orthorhombic Ba4InNbO8 [Cmmm, orthorhombic] by r²SCAN → linear pressure coefficient of E_g -7.5 meV/GPa, theoretical V(dE_g/dV) 0.82 eV, theoretical direct band gap deformation potential ∂E_g,dir/∂ln V 1.27 eV, modulus of hydrostatic compression 110 GPa
trigonal MgBe2N2 [P-3m1, trigonal] by HSE06 → atomic volume 7.5 A^3/atom; vs experiment: volume 7.70 Å³/atom (diffraction)
aluminum-nitrogen-oxygen glass (42.9 at.% Al, 14.3 at.% N and 42.9 at.% O) by r²SCAN (remark: a learned potential made the glass) → theoretical gap including band-tail states 3.68 eV
hexagonal BaSr2In6 [P6/mmm, hexagonal] by r²SCAN → worst-axis ρ_0λ 32.9 ×10⁻¹⁶ Ω m²
tetragonal WCoNi2 [I-4m2, tetragonal] by r²SCAN → Drude plasma energy ħΩ_p 4.02 eV, RMS Fermi velocity 3.41 ×10⁵ m/s, ρ·λ 11.5 ×10⁻¹⁶ Ω m², minimum unscreened plasma frequency 3.41 eV, max. plasma freq. 4.29 eV, ρ × λ (best axis) 10.3 ×10⁻¹⁶ Ω m²
tetragonal LaOCl [P4/nmm, tetragonal] by HSE06 → theoretical bandgap energy 5.70 eV
orthorhombic HMnOCl [Cmc21, orthorhombic] by r²SCAN+rVV10 → largest atomic spin magnetic moment 4.380 μB
tetragonal Ba2FeInO6 [P4/mmm, tetragonal] by r²SCAN+U → worst-axis ρ_0λ 77.6 ×10⁻¹⁶ Ω m², charge-current spin polarization P_j 54 %
tetragonal Cs2CdCl2Br2 [I4/mmm, tetragonal] by LDA → static dielectric constant 7.1
B82-Zr2Al [P63/mmc, hexagonal] by r²SCAN → interband contribution to ε_2 at 0.5 eV 24, interband contribution to ε_2 at 0.75 eV 22, interband contribution to ε_2 at 1 eV 26, interband contribution to ε_2 at 1.25 eV 26, interband contribution to ε_2 at 1.5 eV 23, interband contribution to ε_2 at 2 eV 22
orthorhombic Sc3Co2Ga9 [Immm, orthorhombic] by r²SCAN, for the best-conducting or the mean polarisation (remark: above a zero of ε1 at 0.50 eV that is too damped to count) → energy of the first plasmon for the polarisation of highest conductivity or averaged over polarisations 15.13 eV
monoclinic C4H2CoN2O5S [P21, monoclinic] by HSE06 → theoretical bandgap energy 3.31 eV
monoclinic Tl5At2Br3 [C2/m, monoclinic] by r²SCAN+rVV10 → mean Bader atomic volume of thallium 33.3 Å^3, mean Bader atomic volume of astatine 53.4 Å^3, mean Bader atomic volume of bromine 39.1 Å^3
Hf4CuGe4 [C2/m] by r²SCAN → elastic stiffness constant C44 104 GPa, elastic stiffness constant C55 58.7 GPa, elastic stiffness constant C66 78.4 GPa, elastic stiffness constant C15 -2.2 GPa, elastic stiffness constant C25 -2.2 GPa, elastic stiffness constant C35 22.2 GPa
triclinic ordered Cs0.5Li0.5FeCl3 [P1, triclinic] by r²SCAN+U+rVV10 → atomic volume 28.1 A^3/atom
Cd3HgSe2Te2 [Amm2] by LDA → theoretical HOMO-LUMO energy gap ΔE_HL 0.000 eV
tetragonal ordered BeSn0.5Si0.5As2 [I-4, tetragonal], under biaxial strain of -0.8% in the (110) plane by evGW0@r²SCAN → theoretical bandgap energy 1.33 eV
rhombohedral Ti2PS2 [R-3m, rhombohedral] by r²SCAN+rVV10 → Ti 3d partial density of states at the Fermi level per eV per Ti atom 0.90, P 3p partial density of states at the Fermi level per eV per P atom 0.10, S 3p partial density of states at the Fermi level per eV per S atom 0.20
orthorhombic Ca3Zn2O5 [Pbam, orthorhombic] by r²SCAN → volumetric mass density 4.17 g/cm³, energy above the convex hull of competing phases 65 meV per atom, energy of cohesion 4.86 eV atom⁻¹
monoclinic ordered TiTa2.5Nb2.5 [C2/m, monoclinic] by r²SCAN → Ti 3d partial density of states at the Fermi level per eV per Ti atom 1.54, Ta 5d partial density of states at the Fermi level per eV per Ta atom 1.12, Nb 4d partial density of states at the Fermi level per eV per Nb atom 1.17
cubic Na3AsSe4 [I-43m, cubic] by PET-OMAD-S+D3(BJ) (machine-learned potential) → minimum optical phonon frequency ω_min at the Γ point (imaginary modes negative) 66.54 cm^-1
AlGaN2 (10-10) with a Zr2Rh overlayer by r²SCAN with HSE06 band edges (remark: this method failed its lab check) → Schottky barrier Φ_n 1.69 eV, Schottky barrier Φ_p 2.49 eV
La2O2Te (101) on top of GdVO4 (100) by r²SCAN+rVV10 → work of interfacial separation 0.57 J m⁻², shortest nearest-neighbour distance across the interface 2.56 Å, interface dipole -1.57 eV
tetragonal Ba2AgIn4Ga3 [P-4m2, tetragonal] by r²SCAN → ΔH_f -0.46 eV atom⁻¹
orthorhombic Cs2BeHfS4 [Fddd, orthorhombic] by r²SCAN+rVV10 → Cs 5p orbital occupancy per atom 6.0, occupied Cs 5p band center relative to the valence band maximum -7.62 eV, Hf 5d orbital occupancy per atom 2.8, S 3p orbital occupancy per atom 4.7, occupied S 3p band center relative to the valence band maximum -1.61 eV
orthorhombic ordered Hf0.5Ti0.5B2 [Immm, orthorhombic] by r²SCAN → d_NN(B–B) 1.78 Å, shortest Hf–B bond length 2.44 Å, shortest Ti–B bond length 2.44 Å
monoclinic OsS2I12 [C2/m, monoclinic] by HISS → magnetic moment 0.13 Bohr magnetons per atom
rhombohedral KSb(PO4)2 [R-3, rhombohedral], 300 K by r²SCAN → lattice thermal conductivity 2.1 W/m-K, monoisotopic lattice thermal conductivity 2.1 W/m-K, lattice thermal conductivity κ_L for 100 nm grains 1.7 W/m-K, lattice contribution to the thermal diffusivity 1.1 mm²/s, isochoric heat capacity per unit volume 1.97 MJ/(m³ K), specific-heat-weighted anharmonic phonon linewidth in percent of frequency 4.1
tetragonal La2O2Te [I4/mmm, tetragonal] by r²SCAN → theoretical bandgap energy 2.46 eV
rhombohedral KPO2NH [R-3, rhombohedral], O 1s photoelectron line, reference: IrO2, in space group 136 by r²SCAN → E_B referred to the valence-band maximum (VBM) 528.95 eV, core-level binding energy shift -1.05 eV, initial-state contribution to the core-level shift -3.97 eV, screening contribution to the core-level shift 2.92 eV
tetragonal YRh2Al9 [I41/amd, tetragonal] by r²SCAN → interband contribution to ε_2 at 3 eV 16, interband contribution to ε_2 at 5 eV 10
rhombohedral La2SF4 [R-3m, rhombohedral] by HSE06 → theoretical bandgap energy 4.85 eV